{"formula": "ordered W0.5Mo0.5N", "sg": "P6_3/mmc, #194", "xc": "AM05", "density of states N(E) averaged over approximately EF ± 0.4 eV [states/eV per atom]": 0.411}
{"formula": "magnesium zinc chloride Mg2ZnCl6", "sg": "I-42d, #122", "xc": "r²SCAN", "crystal density [g cm⁻³]": 2.17, "energy above the convex hull of competing phases [meV atom⁻¹]": 71, "cohesive energy (E_coh) [eV/atom]": 3.24}
{"formula": "Ta5W4Os9Rh2 intermetallic", "sg": "I4/m, #87", "xc": "GGA-PBE", "crystal density [g cm⁻³]": 18.87, "cohesive energy (E_coh) [eV/atom]": 8.18, "electronic density of states at the Fermi level N(EF) [per eV per atom]": 0.59}
{"formula": "PaUCo2 intermetallic", "sg": "Pmma, #51", "xc": "r²SCAN", "remark": "the magnetic order is undecided", "magnetic moment [Bohr magnetons per atom]": 0.50}
{"formula": "ScCoAl5", "sg": "P4/mmm", "xc": "GGA-PBEsol", "e-ph-limited resistivity at room temperature, minimised over current direction [μΩ-cm]": 8.95, "ratio of the largest to the smallest principal resistivity": 2.21, "ρph(77 K) from Ziman's resistivity formula [μΩ-cm]": 0.94, "temperature coefficient of resistivity (TCR) due to electron-phonon scattering at room temperature [% per K]": 0.40, "electron momentum relaxation time at room temperature (Drude model) [fs]": 22.6, "PBEsol plasma energy [eV]": 4.45}
{"formula": "magnesium palladium silicide MgPd2Si", "sg": "Fm-3m, #225", "xc": "r²SCAN", "magnetic moment [Bohr magnetons per atom]": 0.00}
{"formula": "MoTe2O7", "sg": "Pmn2_1, #31", "xc": "r2SCAN+D4", "remark": "without LO-TO splitting", "highest Γ-point phonon frequency [cm-1]": 920}
{"formula": "calcium oxide CaO", "xc": "GGA-PBEsol", "νH": 0.219, "longitudinal wave speed cL in a polycrystal [km/s]": 8.069, "S-wave velocity of the polycrystalline material [km/s]": 4.840, "θD from the mean sound velocity [K]": 667.6, "experiment": "Poisson's ratio = 0.212 (rock salt, 298 K, Hill average of single-crystal constants, ultrasonic pulse), longitudinal speed of sound = 7.933 km/s (rock salt, 273 K, Hill average of single-crystal constants, ultrasonic pulse), transverse speed of sound = 4.92 km/s (rock salt, 298 K, Hill average of single-crystal constants, ultrasonic pulse), Debye temperature = 654 K (lime, polycrystal, 298 K, from elastic constants, 98% dense)"}
{"formula": "cerussite (PbCO3)", "sg": "Pnma", "xc": "HSE06@PBE", "calculated smallest direct gap [eV]": 4.852, "experiment": "band gap = 4.4 eV"}
{"formula": "cesium uranium fluoride CsUF6", "sg": "R-3, #148", "xc": "r²SCAN", "remark": "the magnetic order is undecided", "maximum local magnetic moment [μB]": 0.87, "saturation magnetization [T]": 0.08, "energetic preference for ferromagnetism over the lowest-lying alternative ordering [meV per magnetic atom]": 0.0}
{"formula": "lithium indium sulfide Li5InS4", "sg": "I222, #23", "xc": "r²SCAN", "magnetic moment [Bohr magnetons per atom]": 0.00}
{"formula": "CsGeF3", "sg": "R3m", "xc": "r2SCAN+rVV10", "energy above the convex hull of competing phases [meV atom⁻¹]": 103}
{"formula": "K2TlCl3", "sg": "P4/mmm", "xc": "DD-RSH-CAM with spin-orbit coupling", "calculated energy gap [eV]": 5.46}
{"formula": "Gd6Mg2Zn intermetallic", "sg": "I4/mmm, #139", "xc": "GGA-PBE", "maximum local magnetic moment [μB]": 7.27, "saturation magnetization [T]": 2.03, "absolute value of the spin polarization at EF [%]": 28, "energetic preference for ferromagnetism over the lowest-lying alternative ordering [meV per magnetic atom]": 5}
{"formula": "magnesium aluminum oxide Mg3Al2O6", "sg": "R3m, #160", "case": "ε_biax = -1.6% in the (0001) plane", "xc": "PBE+D3", "remark": "doubtful", "hole conductivity effective mass (directional harmonic mean) [m₀]": 4.393}
{"formula": "rubidium gold telluride RbAuTe", "sg": "Pmma, #51", "xc": "LDA", "remark": "doubtful: it includes the strain energy of another functional's geometry", "E_f [eV/atom]": -0.62}
{"formula": "blue gold (AuIn2)", "case": "under uniaxial strain of +2% in the [110] direction, other dimensions fixed", "xc": "GGA-PBEsol", "ρ(300 K) [μΩ-cm]": 8.2, "experiment": "unstrained AuIn2 (Fm-3m): resistivity = 8 μΩ cm (295 K, quoted from Jan et al.)"}
{"formula": "thorium zirconium telluride ThZrTe2", "sg": "P4/mmm, #123", "xc": "r2SCAN+rVV10", "E_f [eV/atom]": -1.04}
{"formula": "Sc2NiPd", "sg": "Fm-3m", "xc": "PET-OMAD-S (machine-learned potential)", "S-wave velocity of the polycrystalline material [km/s]": 2.487, "θD from the mean sound velocity [K]": 327.2}
{"formula": "Na3Ir(NO2)6", "sg": "R-3m, #166", "xc": "r²SCAN", "maximum phonon frequency ω_max at the Gamma point (no NAC) [cm-1]": 1492, "frequency of the most intense IR-active mode [cm-1]": 1460, "fraction of the total IR intensity in the strongest line [%]": 42, "maximum IR mode intensity [km/mol per formula unit]": 3543, "volume-normalised total infrared band strength [km/mol per Å³]": 31.59}
{"formula": "Ca8YFe", "sg": "P-3m1", "xc": "r²SCAN", "E_f [eV/atom]": 0.01}
{"formula": "ZrMoC", "sg": "I41md", "xc": "PET-OMat-S (machine-learned potential)", "E_f [eV/atom]": -0.31}
{"formula": "CaIn7Sn intermetallic", "sg": "Fmm2, #42", "case": "wavelength: 633, thickness: 10", "xc": "PBEsol, from the optical spectrum", "plasma frequency ωp of the free electrons [eV]": 6.06}
{"formula": "BiSbSeTe2", "case": "sheet", "xc": "r2SCAN+D3(BJ)", "E_f [eV/atom]": -0.21}
{"formula": "Ac3RuIr2Sn3 intermetallic", "sg": "P-62m, #189", "xc": "BEEF-vdW", "magnetic moment [Bohr magnetons per atom]": 0.00}
{"formula": "titanium oxide TiO2", "sg": "I4_132, #214", "xc": "GGA-PBE", "crystal density [g cm⁻³]": 1.17, "energy above the convex hull of competing phases [meV atom⁻¹]": 179, "cohesive energy (E_coh) [eV/atom]": 6.72, "experiment": "TiO2 (rutile, P42/mnm): density = 4.2 g/cm³, cohesive energy = 6.6 eV per atom"}
{"formula": "antifluorite Li2Se", "case": "ε_[001] = -0.8%, uniaxial", "xc": "GGA-PBEsol", "remark": "doubtful", "conduction-band effective mass [m₀]": 0.37}
{"formula": "ordered Hg0.5Cd0.5O", "sg": "R-3m, #166", "xc": "GGA-PBEsol", "crystal density [g cm⁻³]": 8.82}
{"formula": "SbGaSe2Te", "sg": "R3m, #160", "case": "two-dimensional crystal, thickness of 2 layers", "xc": "LDA", "density of states at the Fermi level [states/eV per atom]": 0.168}
{"formula": "CsCu3Au6 intermetallic", "sg": "P-31m, #162", "xc": "GGA-PBE", "magnetic moment [Bohr magnetons per atom]": 0.00}
{"formula": "potassium cobalt hydride K2CoH5", "sg": "Immm, #71", "xc": "r²SCAN", "magnetic moment [Bohr magnetons per atom]": 0.00}
{"formula": "BaSiH3", "sg": "C2/m, #12", "xc": "HSE06", "atomic volume [Å³ per atom]": 17.1}